Computed values

Within PBEsol+DMFT, HfTiAsP in P63mc is found to have a γ of 3.228 mJ/(mol K²).
tetragonal Mn3P in I-4 (+0.8% [001] uniaxial strain) was studied in PBEsol+DMFT, where its γ equals 26.840 mJ/(mol K²). In the lab, unstrained Mn3P (I-4) shows a Sommerfeld coefficient of 104 mJ/(mol K²).
Within PBEsol+DMFT, CrB-type NbB in Cmcm (+2.25% biaxial strain in the (001) plane, other dimensions held) is found to have a γ of 1.452 mJ/(mol K²). Experimentally, unstrained NbB (Cmcm) has a Sommerfeld coefficient of 1.55 mJ/(mol K²).
Within PBEsol+DMFT, tetragonal HfTiTa2Ge2 in I4mm is found to have a γ of 6.792 mJ/(mol K²).
Within PBEsol+DMFT, rhombohedral Fe4Ga3Ge in R3 is found to have a γ of 71.032 mJ/(mol K²).
tetragonal Ta3Nb2Au in P4/mmm was studied in PBEsol+DMFT, where its γ equals 12.960 mJ/(mol K²).
Within PBEsol+DMFT, tetragonal Y3Ru2In in P4/mmm (-1% biaxial strain parallel to (110)) is found to have a γ of 7.794 mJ/(mol K²).
monoclinic ZrVSe4 in P2/m was studied in PBEsol+DMFT, where its γ equals 27.552 mJ/(mol K²).
tetragonal HfCrN in P4/nmm (-1% [001] uniaxial strain) was studied in PBEsol+DMFT, where its γ equals 5.676 mJ/(mol K²).
orthorhombic ZrTiNbPd in Cmm2 was studied in PBEsol+DMFT, where its γ equals 8.636 mJ/(mol K²).
VGe2 in P6222 was studied in PBEsol+DMFT, where its γ equals 8.247 mJ/(mol K²).
Ba2RuRhGe2 in P-4m2 (-1% uniaxial strain along [100]) was studied in PBEsol+DMFT, where its γ equals 8.730 mJ/(mol K²).
rhombohedral Fe3RhSi4 in R3 was studied in PBEsol+DMFT, where its γ equals 32.584 mJ/(mol K²).
Within PBEsol+DMFT, tetragonal LaY2Co2B2O3 in I4/mmm is found to have a γ of 7.74 mJ/(mol K²).
Within PBEsol+DMFT, the (001) surface of RuBiO4 in P21/c (3.7 Å film) is found to have a γ of 7.158 mJ/(mol K²).
hexagonal Ti2NP in P6_3/mmc was studied in PBEsol+DMFT, where its γ equals 2.180 mJ/(mol K²).
alpha-MoB2 in P6/mmm (-1% uniaxial strain along [1-100]) was studied in PBEsol+DMFT, where its γ equals 4.086 mJ/(mol K²). In the lab, unstrained MoB2 (phase not stated) shows a Sommerfeld coefficient of 3.39 mJ/(mol K²).
tetragonal Zr2Rh in I4/mmm was studied in PBEsol+DMFT, where its γ equals 5.565 mJ/(mol K²).
tetragonal Pt3Ni in P4/mmm ([001] axis strained by +1.6%, remaining dimensions unchanged) was studied in PBEsol+DMFT, where its γ equals 22.312 mJ/(mol K²).
orthorhombic dimanganese boride (Mn2B) in Fddd was studied in PBEsol+DMFT, where its γ equals 7.914 mJ/(mol K²). In experiments on Mn2B (phase not stated), the Sommerfeld coefficient is 13.761 mJ/(mol K²).
Within PBEsol+DMFT, trigonal V5S4Se6 in P3m1 is found to have a γ of 45.13 mJ/(mol K²).
rhombohedral Sc2Mn3Al in R-3m was studied in PBEsol+DMFT, where its γ equals 20.130 mJ/(mol K²).
tetragonal Ni7GeAs2 in I4/mmm was studied in PBEsol+DMFT, where its γ equals 14.94 mJ/(mol K²).
Within PBEsol+DMFT, trigonal Cr4Zn2CS in P-3m1 (remark: not the ground state) is found to have a γ of 104.40 mJ/(mol K²).